Simulation summary

Ag₂In₂Te₃Se (No. 5) by r2SCAN+rVV10 → volume 31.9 Å³/atom
TaGe2 (I4/mmm) by r2SCAN → volume 16.1 Å³/atom; vs lab value: TaGe2 (P6222): volume 15.79 Å³/atom (diffraction)
Y₃Pd₂Zn₉ (No. 71) by r2SCAN → share of the positive part of the expansion at 300 K that modes with a negative Grüneisen parameter cancel, by r2SCAN 0.00 %, mean linear thermal expansion at 300 K in the full quasi-harmonic approximation by r2SCAN 18.3 10⁻⁶/K, product of Young's modulus and the square of r2SCAN's mean linear expansion at 300 K 28.8 J/(m³ K²)
SrZn₂As₂ (No. 164), lanthanum-for-strontium substitution (La_Sr), in the growth environment that most promotes this defect by r2SCAN with HSE06 band edges → formation energy with Fermi level at valence band top (charge +1) -0.42 eV, formation energy with Fermi level at valence band top (charge 0) 0.71 eV
ordered ZnSe₀.₅S₀.₅ (No. 115), SL with (m, n) = (4, 4) by PET-OMat-S (machine-learned potential) → volume 21.9 Å³/atom
Ca₂Zn₇ (No. 166) by r2SCAN → energy of formation -0.28 eV/atom
Cs2ReBr6 (Fm-3m) by r2SCAN+rVV10 → mean Bader basin volume (Cs) 36.2 Å³, mean Bader basin volume (Re) 14.9 Å³, mean Bader basin volume (Br) 35.4 Å³
Ga₃AsTeSe₂ (No. 8) by r2SCAN+rVV10 shifted to the HSE06 gap → refractive index at long wavelengths 2.94, electronic permittivity 8.65, refractive index at 589 nm 3.31, birefringence at long wavelengths 0.036, birefringence at 589 nm 0.053, onset of direct absorption at 1 per μm 1.66 eV